DFT results

HfZrTiRh (Imm2)
functional: DFT-r2SCAN
shear modulus: 50.1 GPa
Young's modulus: 134 GPa
Poisson ratio: 0.33
density: 9.49 g/cm³
hydrostatic bulk modulus: 133 GPa
universal anisotropy index: 0.13

CrN (I4/mmm)
functional: CHGNet 0.3.0 (machine-learned potential)
volume: 9 Å³ per atom
observed: CrN (Fm-3m): volume 8.92 Å³/atom (diffraction)

La4BiSb2 (I-42d)
functional: r2SCAN+rVV10
elastic constant (C11): 99.0 GPa
elastic constant (C12): 22.6 GPa
elastic constant (C13): 23.0 GPa
elastic constant (C33): 99.9 GPa
elastic constant (C44): 23.6 GPa
elastic constant (C66): 22.9 GPa

MgCr2Ir3 (P4/mmm)
functional: DFT-r2SCAN
states at the Fermi level: 0.68 per eV per atom

Cs3YF6 (I4/mmm)
functional: GW (G0W0 from r2SCAN)
computed least direct gap: 9.41 eV
quasiparticle weight at valence top: 0.80
quasiparticle weight at conduction bottom: 0.90
computed band gap with spin-orbit coupling: 9.34 eV
computed least direct gap with spin-orbit coupling: 9.38 eV

PtGa2 on Si(001)
functional: DFT-r2SCAN
interface energy: 0.76 J/m²

ordered PdS0.5Se0.5 (P-4m2)
functional: DFT-PBEsol
lowest optical phonon at the zone centre (negative if imaginary): 98.55 cm⁻¹

V2Ga (I4/mmm)
functional: PET-MAD-S 1.6 (machine-learned potential)
lowest optical phonon at the zone centre (negative if imaginary): 216.7 cm⁻¹

Fm-3m Ni(100)/Pm-3m SrTiO3(100)
functional: r2SCAN+rVV10
shortest distance across: 1.95 Å
interface dipole: 0.896 eV

AcBiV2O8 (I-4m2)
functional: DFT-r2SCAN
electrons per atom (filled shells, Ac 5f): 0.4
band centre from the valence band top (filled shells, Ac 5f): -1.72 eV
electrons per atom (filled shells, V 3d): 2.9
band centre from the valence band top (filled shells, V 3d): -2.73 eV
electrons per atom (filled shells, O 2p): 4.8
band centre from the valence band top (filled shells, O 2p): -1.74 eV

PtIr (Pmmn)
functional: PET-OMAD-S (machine-learned potential)
shear modulus (Hill average): 145.5 GPa
Young's modulus (Hill average): 376.0 GPa
Poisson's ratio (Hill average): 0.292
longitudinal speed of sound in a polycrystal: 4.728 km/s
transverse speed of sound in a polycrystal: 2.564 km/s
elastic Debye temperature: 349.1 K

Fm-3m PtSn2(111)/Fd-3m C(111)
functional: r2SCAN+rVV10
shortest distance across: 2.16 Å

Ni5RuZn4 (P4/mmm)
functional: DFT-r2SCAN
absorption of a small sphere in water (400 to 700 nm): 18 μm²/μm³
absorption of a small sphere in water (700 to 1350 nm): 4.0 μm²/μm³

RaGdCuO2(BO3) (P4bm)
functional: r2SCAN+U
density: 7.73 g/cm³
formation energy with spin-orbit coupling: -2.748 eV/atom

VAu4 (I4/m), at 300 K
functional: DFT-r2SCAN
median free path (heat carriers): 11 nm
median speed (heat carriers): 1.5 km/s
median lifetime (heat carriers): 6.6 ps

Mn4GaGe(10-12) (P-6m2)
functional: DFT-r2SCAN
surface energy: 1.3 J/m²